Simulation summary

ZnSnP2(110) (I-42d) deposited on ZnSiAs2(110) (I-42d) by r2SCAN+rVV10 -> work of separation 1.92 J/m², minimum film–substrate interatomic distance 2.26 Å, interface dipole -0.02 eV
AgMgNiF6 (space group C2/c) by r2SCAN+U -> specific heat capacity at constant volume c_V (T = 298 K) 0.624 J g⁻¹ K⁻¹
Cu2Cd2SSe3 (space group Cmmm) by DFT (r2SCAN) -> near-Fermi-level density of states (DOS, window half-width ≈ 0.2 eV) 0.482 states/eV per atom
K2CrO3 (space group C2/c) by r2SCAN+U -> electron effective mass 8.30 m0
Sr2NCl (space group R-3m), at 300 K by DFT (r2SCAN) -> median free path ℓ of the phonons that carry heat 14 nm, median group speed of heat-conducting phonon modes 2.4 km/s, median relaxation time τ of the heat carriers 6.0 ps
Sr2Cu2GaAlO7 (space group Ima2) by r2SCAN+U -> 3p-projected electron count per Al site in the occupied bands 0.7, centre of gravity of the occupied Al 3p states with respect to the top of the valence band -4.10 eV, 2p-projected electron count per O site in the occupied bands 5.2, centre of gravity of the occupied O 2p states with respect to the top of the valence band -2.29 eV
Hf2SnSSe5 (space group Cm) by rVV10 -> frequency of the lowest Γ-point optical mode (negative values denote imaginary frequencies) 36.15 cm⁻¹
BeCd5S4Te2 (space group P3m1) by DFT-PBEsol -> formation energy per atom -0.52 eV atom⁻¹
Pt5PdAg2 (space group Fmmm) by DFT (r2SCAN) -> near-Fermi-level density of states (DOS, window half-width ≈ 0.4 eV) 1.055 states/eV per atom
HfSe2S (space group P21/m) by r2SCAN+rVV10 -> net magnetic moment μ 0.00 Bohr magnetons per atom
Ba5Ga6O14 (space group Cmc21), C interstitial defect by DFT (r2SCAN) (remark: with one O atom pushed out of its site) -> binding energy of an extra carbon atom to the host lattice -3.03 eV, volume occupied by a single inserted C atom 13.2 Å³
PdSn2 (space group I41/acd), (101) surface, ending in Sn over 2 Sn and Pd by DFT (r2SCAN) -> work function Φ 4.36 eV
CaCu2O3 (space group Cmmm) by r2SCAN and HSE06 -> wavenumber of the most intense infrared band 555 cm⁻¹, intensity of the strongest IR band 1108 km/mol, total infrared absorption intensity 3399 km/mol, maximum polar LO phonon wavenumber 713 cm⁻¹
KNdS2(10-14) (R-3m) covered by LaSe(100) (Fm-3m) by r2SCAN+rVV10 with HSE06 band edges (remark: this method failed a lab check: a barrier's change between two metals on one substrate; 4f levels left out) -> Schottky barrier to the conduction band 0.307 eV, Schottky barrier to the valence band 2.77 eV
HfSnO4 (space group Cmmm) by GW (G0W0 from r2SCAN) -> calculated band-gap energy 4.65 eV
Y2PdAu3Ga4 (space group P-4m2) by DFT (r2SCAN) -> formation energy per atom -0.72 eV atom⁻¹
amorphous Si0.66Ba0.18Al0.16O0.55N0.79 by r2SCAN+rVV10 (remark: a learned potential made the glass; this method failed its lab check; its conductivities tend to be low) -> κ_AF(600 K) 1.03 W/m·K
Fe(110) on Ca-ended CaZrO3(010) (orthorhombic perovskite structure) by r2SCAN+rVV10 (remark: this method failed a lab check: a work of adhesion's change between two substrates) -> work of separation 1.45 J/m², work of adhesion W_ad (at most 2γ_metal) 1.45 J/m², wetting angle 119 degrees
SrAgAs (space group P-6m2) by hybrid DFT (HSE06) -> volume per atom 25.5 Å^3/atom; vs experiment: SrAgAs (P63/mmc): volume 24.55 Å³/atom (diffraction)
pyrochlore Lu2Ir2O7 by DFT (r2SCAN) -> atomisation energy per atom including spin-orbit effects 6.02 eV atom⁻¹
Cs2LiCrBr6 (space group P-3m1), (11-20) surface, 11.2 Å film by DFT (r2SCAN) -> conduction band minimum below the vacuum level 4.63 eV
Mg3Bi2S2Cl8 (space group C2/m) by rev-vdW-DF2 -> formation energy per atom -1.33 eV atom⁻¹
Ca4Cr3VO16 (space group C222) by r2SCAN+U (remark: the magnetic order is undecided) -> maximum atomic magnetic moment μ_max 0.22 μ_B, magnetisation μ_0M 0.04 T, magnitude of the spin polarization at the Fermi level 99 %, min(E_non-FM) − E_FM 0.0 meV per magnetic atom
Ti2PdZn (space group I4/mmm) by DFT-PBEsol (remark: without LO-TO splitting) -> highest optical phonon frequency at Γ 291 cm⁻¹